When SrAu2Si2 (space group I4/mmm) is calculated with PET-OMAD-S (machine-learned potential), the lowest ω_opt(Γ) (< 0 if imaginary) is 56.55 cm^-1, the average linear CTE at 300 K is 16.52 ×10⁻⁶ K⁻¹, the Grüneisen γ(300 K) is 2.281, the constant-pressure heat capacity at 300 K is 121.05 J/(mol K) and the entropy at 298.15 K is 191.95 J/(mol K).
We ran PBEsol, harmonic on kyawthuite (BiSbO4) (space group C2/c) and found that its ratio of upper to lower edge frequency of the lowest phonon band gap (PBEsol, 1 if no gap) is 1.07, its E_ZPE from PBEsol phonons is 62.6 meV per atom and its phonon entropy at 298 K calculated with the PBEsol functional is 131.4 J/(mol K).
We ran DFT (PBEsol) on rhombohedral ordered Cd0.5Zn0.5S (space group R3m) and found that its lowest ω_opt(Γ) (< 0 if imaginary) is 53.07 cm^-1, its average linear CTE at 300 K is 6.007 ×10⁻⁶ K⁻¹, its Grüneisen γ(300 K) is 0.701, its constant-pressure heat capacity at 300 K is 45.92 J/(mol K) and its entropy at 298.15 K is 65.76 J/(mol K).
When matlockite-type BaFCl is calculated with DFT (PBEsol), the entropy at 298.15 K is 106.92 J/(mol K).
We ran DFT (PBEsol) on cubic KZnF3 and found that its lowest ω_opt(Γ) (< 0 if imaginary) is 120.3 cm^-1, its average linear CTE at 300 K is 14.52 ×10⁻⁶ K⁻¹, its Grüneisen γ(300 K) is 1.254, its constant-pressure heat capacity at 300 K is 114.80 J/(mol K) and its entropy at 298.15 K is 151.15 J/(mol K). Experiment gives KZnF3 (Pm-3m) a linear thermal expansion coefficient of 15 10⁻⁶/K (295 K, X-ray diffraction).
We ran PET-OMAD-S (machine-learned potential) on tetragonal TiTaC2 (space group P4/mmm) and found that its entropy at 298.15 K is 66.52 J/(mol K).
When trigonal MoZn9 (space group P-3m1) is calculated with PBEsol, quasi-harmonic to first order, at constant pressure, with the electrons' part, if any, the constant-pressure heat capacity at 300 K calculated with PBEsol is 250 J/(mol K).
We ran a learned potential, quasi-harmonic to first order, at constant pressure, on a structure that the potential relaxed and DFT didn't on monoclinic Tm2Cd6Zn (space group C2/m) and found that its heat capacity at constant pressure at 300 K by a learned potential is 228.6 J/(mol K).